Computed values

- Na<sub>2</sub>PtSe<sub>2</sub> [Cmc2<sub>1</sub>]: DFT (r2SCAN) (remark: signs depend on the cell's orientation) piezoelectric stress coefficient e<sub>15</sub> -0.02 C/m2, piezoelectric stress coefficient e<sub>24</sub> -0.04 C/m2, piezoelectric stress coefficient e<sub>31</sub> 0.04 C/m2, piezoelectric stress coefficient e<sub>32</sub> 0.08 C/m2, piezoelectric stress coefficient e<sub>33</sub> 0.14 C/m2
- ordered LaGe<sub>0.5</sub>Si<sub>0.5</sub> [Cmc2<sub>1</sub>]: DFT (r2SCAN) absorption cross section per particle volume (C<sub>abs</sub>/V) for a small sphere immersed in water, 400 to 700 nm 13 μm²/μm³, absorption cross section per particle volume (C<sub>abs</sub>/V) for a small sphere immersed in water, 700 to 1350 nm 6.1 μm²/μm³
- MgIn<sub>2</sub>S<sub>4</sub> [Fd-3m]: DFT (r2SCAN) dω/dP of the highest-frequency phonon 6.6 cm-1/GPa, Gruneisen parameter of the highest phonon mode 1.35, minimum Grüneisen coefficient of vibrational modes with wavenumbers of at least 50 cm-1 -0.8, bulk modulus (K) 73 GPa
- Ra<sub>5</sub>Ta<sub>4</sub>O<sub>15</sub> [P-3m1]: DFT (r2SCAN) V/N 15.1 Å^3/atom
- Sn<sub>2</sub>IF<sub>3</sub> [C222<sub>1</sub>]: DFT (r2SCAN) electron effective mass along a 0.36 mₑ, effective electron mass in the c direction 0.37 mₑ, effective mass of electrons along the crystallographic b axis 1.5 mₑ
- Na3CuF7 [Cm]: hybrid DFT (HSE06) calculated VBM–CBM gap 1.73 eV
- orthorhombic LaTaO<sub>4</sub>: r²SCAN+rVV10 calculated VBM–CBM gap 3.84 eV
- Al<sub>2</sub>Mo<sub>2</sub>O<sub>7</sub> [P-1]: hybrid DFT (HSE06) calculated smallest direct band-gap energy E<sub>g</sub>,dir 1.49 eV
- Pb<sub>3</sub>Zn<sub>3</sub>Se<sub>5</sub>Te [P3m1]: hybrid DFT (HSE06) formation enthalpy -0.55 eV/atom
- MgPbSnTe<sub>3</sub> [P3m1], +3% uniaxial strain along [0001]: rMGGAC (remark: doubtful: the run may have ended in a false, metastable or unconverged electronic or spin state) calculated min. direct gap 1.301 eV
- chalcopyrite MgGeP<sub>2</sub>, Mg-site Al, in the growth that favours it most: r²SCAN with HSE06 band edges (remark: further charges may be stable) formation energy at the VBM for charge state +1 -0.62 eV, formation energy at the VBM for charge state -1 3.70 eV
- Mo<sub>3</sub>MnSn<sub>2</sub>C<sub>2</sub> [P3m1]: DFT (PBEsol) net spin moment 0.12 μB/atom
- cuprite (Cu<sub>2</sub>O): hybrid DFT (HSE06) calculated smallest direct band-gap energy E<sub>g</sub>,dir 2.03 eV, calculated band gap with SOC 1.95 eV [lab value: band gap = 2.0 eV (0 K), band gap = 2.2 eV (cuprite)]
- K2ZnSn2Se6 [P4/ncc]: hybrid DFT (HSE06) unit-cell edge length a 8.402 angstrom, unit cell dimension c 19.757 angstrom [lab value: a = 8.151, c = 19.57 Å (293 K, diffraction)]
- CoIrCuSi [F-43m]: DFT (r2SCAN) unsigned on-site spin magnetic moment (Co, w/ SOC) 1.30 Bohr magnetons
- Ag<sub>2</sub>HgSiSe<sub>3</sub>S [P1]: DD-r²SCANH with spin-orbit coupling lowest direct band-to-band transition energy minus band gap in DD-r2SCANH 0.11 eV
- BaCaLa2Cu [P4/mmm]: PET-OMAD-S (machine-learned potential) V/N 37.1 Å^3/atom
- Ge4SeTe3 [Pm]: DFT (LDA) formation enthalpy -0.13 eV/atom
- YAgAu [P4/nmm]: DFT (r2SCAN) real relative permittivity (n² − k²) at 633 nm 2.8, Im(ε) at 633 nm 17
- ordered In<sub>0.5</sub>Ga<sub>0.5</sub>S [I4/mcm]: DFT (r2SCAN) mean Bader charge on indium atoms 0.69 e, mean Bader charge on gallium atoms 1.30 e, mean Bader charge on sulfur atoms -1.00 e
- NaHfO(AsO4) [C2/c]: r²SCAN+SOC energy separation of the spin-split valence bands 0.00 meV, valence-band linear Rashba/Dresselhaus spin-splitting coefficient 0.00 eV Å, spin-orbit-induced spin splitting in the conduction band 0.00 meV, spin-splitting coefficient α<sub>CB</sub> 0.00 eV Å
- NiAuSn<sub>3</sub> [P2<sub>1</sub>/c], (001) surface, 8.4 Å film: hybrid DFT (HSE06) calculated VBM–CBM gap 0.00 eV
- Dy<sub>4</sub>Ni<sub>10</sub>Ga<sub>21</sub> [C2/m]: DFT (r2SCAN) Dy 5d orbital occupancy per atom 2.4, normalized first moment of the occupied Dy 5d projected density of states about E<sub>F</sub> -3.02 eV, Ni 3d orbital occupancy per atom 8.9, normalized first moment of the occupied Ni 3d projected density of states about E<sub>F</sub> -2.17 eV, Ga 4s orbital occupancy per atom 1.1, normalized first moment of the occupied Ga 4s projected density of states about E<sub>F</sub> -6.77 eV
- Zr<sub>4</sub>GeP<sub>2</sub> [Cmcm]: DFT (r2SCAN) free-carrier plasma frequency 2.21 eV, RMS Fermi velocity 3.45 ×10⁵ m/s, product of electrical resistivity ρ and carrier mean free path λ 36.5 ×10⁻¹⁶ Ω m², smallest principal plasma frequency 1.82 eV, ω<sub>p</sub>,max 2.56 eV, ρλ product along the best axis 27.1 ×10⁻¹⁶ Ω m²